Ba3GeSe5 (#62)
functional: r²SCAN+rVV10
electron band mass: 0.92 m₀

Ba3MgIn (#63)
functional: DFT (r2SCAN)
occupation n_5p per Ba atom: 6.0
normalized first moment of the occupied Ba 5p projected density of states about E_F: -14.37 eV
occupation n_5s per In atom: 1.7
normalized first moment of the occupied In 5s projected density of states about E_F: -4.93 eV
occupation n_5p per In atom: 3.4
normalized first moment of the occupied In 5p projected density of states about E_F: -0.83 eV

Cs2CuBrCl6 (I4/mmm), (100) surface, 7.5 Å film
functional: DFT (LDA)
remark: doubtful: it includes the strain energy of another functional's geometry
surface energy per unit area: 0.20 J/m2

SrLiZnAs2 (#119)
functional: PET-MAD-S 1.6 (machine-learned potential)
lowest zone-centre optic mode frequency (negative when imaginary): 65.88 cm-1

Co2Ni6Cu3 (#166)
functional: r²SCAN + SOC
cobalt orbital moment m_orb for S ∥ c: 0.073 Bohr magnetons
μ_orb of Co (spins ∥ a): 0.072 Bohr magnetons

MnB2 (P6/mmm), no spin
functional: DFT (r2SCAN)
crystallographic density D_x: 5.78 g/cm^3
E_coh: 5.18 eV atom⁻¹
density of states at the Fermi energy: 1.467 per eV per atom
experiment: MnB2 (P6/mmm): density 5.3 g/cm³

C10H16Li4N2O10 (P-1)
functional: r²SCAN+rVV10 shifted to the HSE06 gap
long-wavelength refractive index: 1.59
optical permittivity ε_opt: 2.53
n at 589 nm: 1.60
optical birefringence (λ → ∞): 0.114
birefringence Δn at 589 nm: 0.119
Abbe's number: 62

FeCo7 (Im-3m)
functional: DFT (r2SCAN)
net magnetic moment μ: 2.04 Bohr magnetons per atom

wurtzite cadmium selenide (#186), -1% biaxial strain in the (10-10) plane
functional: DFT-PBEsol
lowest zone-centre optic mode frequency (negative when imaginary): 27.47 cm-1
lattice thermal conductivity (κ_xx + κ_yy + κ_zz)/3 at 300 K: 6.800 W/(m·K)
κ_L (⊥ c, 300 K): 6.574 W/(m·K)
lattice thermal conductivity κ_L along c at 300 K: 7.253 W/(m·K)
orientation-averaged phonon thermal conductivity at 300 K for isotopically pure material: 6.985 W/(m·K)
experiment: CdSe (hexagonal, P63mc): thermal conductivity 6.9 W/(m K) (single crystal, along c, undoped); unstrained CdSe (P63mc): thermal conductivity 9 W/(m K) (295 K); unstrained CdSe (hexagonal, point group 6mm, P63mc): thermal conductivity 6.2 W/(m K) (single crystal, in the basal plane, 293 K)

La5Ge2Si (#140)
functional: DFT (r2SCAN)
net magnetic moment μ: 0.09 Bohr magnetons per atom

SrCa2LiN (P4/mmm), on the lattice of SrCa2AgN
functional: DFT (r2SCAN)
ρ_ab (phonon-limited, 300 K): 21.49 μΩ cm
phonon-limited resistivity along the c axis at 300 K: 18.85 μΩ cm
electron-phonon mass enhancement parameter λ: 0.217
electronic mean free path ℓ at 300 K: 8.780 nm

Ti2RhPd5 (#55)
functional: DFT (r2SCAN)
unscreened intraband plasma energy: 3.36 eV
lowest unscreened intraband plasma energy over electric-field directions: 3.19 eV
first (lowest) plasmon energy: 9.21 eV
α_s (opaque sample): 38 %
luminous transmittance of a 10 nm thick film: 9 %
hyperbolic bandwidth: 0.00 eV